{"compound": "AuGe₂La", "space_group": "Cmcm", "method": "DFT (r2SCAN)", "energy above hull (E_hull) [meV/atom]": 35, "cohesive energy [eV per atom]": 4.48, "DOS(EF) [per eV per atom]": 0.30, "unrenormalized Sommerfeld coefficient γ0 [mJ/(mol K²)]": 2.80, "ρ_calc [g/cm³]": 8.96, "formation energy per atom including spin-orbit coupling [eV per atom]": -0.716}
{"compound": "Ba₆Cl₂SSe₃", "space_group": "C2/m", "method": "r2SCAN+rVV10", "energy above hull (E_hull) [meV/atom]": 9, "cohesive energy [eV per atom]": 4.63, "DOS(EF) [per eV per atom]": 0.33, "unrenormalized Sommerfeld coefficient γ0 [mJ/(mol K²)]": 9.2, "ρ_calc [g/cm³]": 4.78}
{"compound": "In₆Zr₅", "space_group": "Immm", "method": "DFT (r2SCAN)", "energy above hull (E_hull) [meV/atom]": 101, "cohesive energy [eV per atom]": 4.22, "DOS(EF) [per eV per atom]": 0.53, "unrenormalized Sommerfeld coefficient γ0 [mJ/(mol K²)]": 13.6, "ρ_calc [g/cm³]": 7.59}
{"compound": "Ba₃Ga₂GeSi", "space_group": "Imm2", "method": "DFT (r2SCAN)", "energy above hull (E_hull) [meV/atom]": 0.0, "cohesive energy [eV per atom]": 3.52, "DOS(EF) [per eV per atom]": 0.34, "unrenormalized Sommerfeld coefficient γ0 [mJ/(mol K²)]": 5.60, "ρ_calc [g/cm³]": 5.00}
{"compound": "ORuZr₆", "space_group": "P1̄", "method": "DFT (r2SCAN)", "energy above hull (E_hull) [meV/atom]": 56, "cohesive energy [eV per atom]": 6.30, "DOS(EF) [per eV per atom]": 0.47, "unrenormalized Sommerfeld coefficient γ0 [mJ/(mol K²)]": 8.88, "ρ_calc [g/cm³]": 7.19}
{"compound": "Ca2Ag5Ga3", "space_group": "Cmc21", "method": "DFT (r2SCAN)", "energy above hull (E_hull) [meV/atom]": 76, "cohesive energy [eV per atom]": 2.95, "DOS(EF) [per eV per atom]": 0.37, "unrenormalized Sommerfeld coefficient γ0 [mJ/(mol K²)]": 8.7, "ρ_calc [g/cm³]": 6.91}
{"compound": "ScTi5Fe6", "space_group": "Immm", "method": "DFT (r2SCAN)", "energy above hull (E_hull) [meV/atom]": 55, "cohesive energy [eV per atom]": 4.78, "DOS(EF) [per eV per atom]": 0.21, "unrenormalized Sommerfeld coefficient γ0 [mJ/(mol K²)]": 5.8, "ρ_calc [g/cm³]": 6.59}
{"compound": "BaHSbZn", "space_group": "P4/nmm", "method": "DFT (r2SCAN)", "energy above hull (E_hull) [meV/atom]": 129, "cohesive energy [eV per atom]": 2.79, "DOS(EF) [per eV per atom]": 0.09, "unrenormalized Sommerfeld coefficient γ0 [mJ/(mol K²)]": 0.84, "ρ_calc [g/cm³]": 5.64, "formation energy per atom including spin-orbit coupling [eV per atom]": -0.691}
{"compound": "Ag₂Ba₃Pd₂Zn₄", "space_group": "P3̄m1", "method": "DFT (r2SCAN)", "energy above hull (E_hull) [meV/atom]": 116, "cohesive energy [eV per atom]": 2.66, "DOS(EF) [per eV per atom]": 0.34, "unrenormalized Sommerfeld coefficient γ0 [mJ/(mol K²)]": 8.9, "ρ_calc [g/cm³]": 6.29}
{"compound": "BiNiY", "space_group": "P6₃mc", "method": "DFT (r2SCAN)", "energy above hull (E_hull) [meV/atom]": 99, "cohesive energy [eV per atom]": 4.34, "DOS(EF) [per eV per atom]": 0.08, "unrenormalized Sommerfeld coefficient γ0 [mJ/(mol K²)]": 0.60, "ρ_calc [g/cm³]": 9.06, "formation energy per atom including spin-orbit coupling [eV per atom]": -0.620}
{"compound": "As₂NiTa", "space_group": "P3̄m1", "method": "DFT (r2SCAN)", "energy above hull (E_hull) [meV/atom]": 25, "cohesive energy [eV per atom]": 5.04, "DOS(EF) [per eV per atom]": 0.49, "unrenormalized Sommerfeld coefficient γ0 [mJ/(mol K²)]": 4.68, "ρ_calc [g/cm³]": 10.23, "formation energy per atom including spin-orbit coupling [eV per atom]": -0.447}
{"compound": "CoSe₂Zr₆", "space_group": "P6̄2m", "method": "DFT (r2SCAN)", "energy above hull (E_hull) [meV/atom]": 12, "cohesive energy [eV per atom]": 5.65, "DOS(EF) [per eV per atom]": 0.54, "unrenormalized Sommerfeld coefficient γ0 [mJ/(mol K²)]": 11.43, "ρ_calc [g/cm³]": 7.29}
{"compound": "Al₂Hf₆Rh", "space_group": "P6̄2m", "method": "DFT (r2SCAN)", "energy above hull (E_hull) [meV/atom]": 0.0, "cohesive energy [eV per atom]": 6.09, "DOS(EF) [per eV per atom]": 0.89, "unrenormalized Sommerfeld coefficient γ0 [mJ/(mol K²)]": 18.81, "ρ_calc [g/cm³]": 11.37, "formation energy per atom including spin-orbit coupling [eV per atom]": -0.455}
{"compound": "Sn₃Zr₅", "space_group": "P6₃/mcm", "method": "DFT (r2SCAN)", "energy above hull (E_hull) [meV/atom]": 0.0, "cohesive energy [eV per atom]": 5.41, "DOS(EF) [per eV per atom]": 0.49, "unrenormalized Sommerfeld coefficient γ0 [mJ/(mol K²)]": 9.12, "ρ_calc [g/cm³]": 7.40, "formation energy per atom including spin-orbit coupling [eV per atom]": -0.635, "measured": "Sommerfeld coefficient = 14 mJ/(mol K²) (from the heat capacity, on a polycrystal), formation enthalpy = -569.6 kJ/mol, or -0.7379 eV/atom (direct synthesis calorimetry)"}
{"compound": "HfPt₈", "space_group": "I4/mmm", "method": "DFT (r2SCAN)", "energy above hull (E_hull) [meV/atom]": 0.0, "cohesive energy [eV per atom]": 6.32, "DOS(EF) [per eV per atom]": 0.93, "unrenormalized Sommerfeld coefficient γ0 [mJ/(mol K²)]": 19.71, "ρ_calc [g/cm³]": 20.52, "formation energy per atom including spin-orbit coupling [eV per atom]": -0.541}
{"compound": "Al₃Mg₂Zn", "space_group": "Cm", "method": "DFT (r2SCAN)", "energy above hull (E_hull) [meV/atom]": 46, "cohesive energy [eV per atom]": 2.62, "DOS(EF) [per eV per atom]": 0.22, "unrenormalized Sommerfeld coefficient γ0 [mJ/(mol K²)]": 3.12, "ρ_calc [g/cm³]": 2.87}